First-principles data

TaNiCuZn [F-43m]; r2SCAN-L; formation energy from the elements: -0.1 eV per atom
TiO2 [Cmcm]; DFT-r2SCAN; formation energy from the elements: -3.3 eV per atom; vs experiment: TiO2 (phase not stated): formation enthalpy = -944.7 kJ/mol (298 K)
YRh2 [Fd-3m]; PET-OMATPES (a learned potential that was trained on r2SCAN), at its own relaxed structure and not DFT's; formation energy from the elements: -0.8 eV per atom; vs experiment: formation enthalpy = -196.2 kJ/mol (powder, direct synthesis calorimetry at 1473 K)
CaPdSn2 [Pnma]; DFT-PBEsol; formation energy from the elements: -0.7 eV per atom
K3ScBr6 [C2/m]; rev-vdW-DF2; formation energy from the elements: -2.1 eV per atom
Ca4InGe3 [Pmm2]; DFT-r2SCAN; formation energy from the elements: -0.7 eV per atom
ordered Sr0.25Ca0.75O [Pm-3m]; r2SCANh; formation energy from the elements: -3.1 eV per atom
Cd2Cu3Si [P63/mmc]; PBEsol+D3(BJ) (remark: doubtful: it includes the strain energy of another functional's geometry); formation energy from the elements: 0.0 eV per atom
Mg2YPd2 [I4/mmm]; DFT (LDA); formation energy from the elements: -0.6 eV per atom
NaMnInF6 [P42nm]; r2SCAN+U; formation energy from the elements: -2.9 eV per atom
NaZrPO5 [C2/c]; DFT-PBEsol; formation energy from the elements: -2.8 eV per atom
ErZnSn2 [P4/nmm]; DFT-r2SCAN; formation energy from the elements: -0.5 eV per atom
ScHf2N [P2/m]; DFT-r2SCAN; formation energy from the elements: -1.1 eV per atom
Na2ZnGe2S6 [Cc]; DFT-PBE (remark: it relaxed far from the starting structure); formation energy from the elements: -0.7 eV per atom
Ag3GeS4 [I-42m]; MACE-MPA-0 (machine-learned potential); formation energy from the elements: -0.2 eV per atom
LiTaRuSi [F-43m]; PET-OMat-S (machine-learned potential); formation energy from the elements: -0.5 eV per atom
KGa3I8 [C2/m]; r2SCAN+rVV10; formation energy from the elements: -0.7 eV per atom
BaV2O5(SeO3) [Pnma]; BLYP; formation energy from the elements: -2.2 eV per atom
Sr2PdGa5 [Cmcm]; DFT-r2SCAN; formation energy from the elements: -0.6 eV per atom
Li2FeF4 [Fdd2]; r2SCAN+U; formation energy from the elements: -2.9 eV per atom
W4Ir3RhCo2 [C2]; DFT-r2SCAN (remark: doubtful: it includes the strain energy of another functional's geometry); formation energy from the elements: -0.1 eV per atom
Cs2HgSn3Se8 [P212121]; DFT-r2SCAN; formation energy from the elements: -0.7 eV per atom
LiSrCeS3 [Pnma]; DFT-r2SCAN; formation energy from the elements: -2.2 eV per atom
CuRh2O6 [Pmn21]; DFT-r2SCAN; formation energy from the elements: -0.8 eV per atom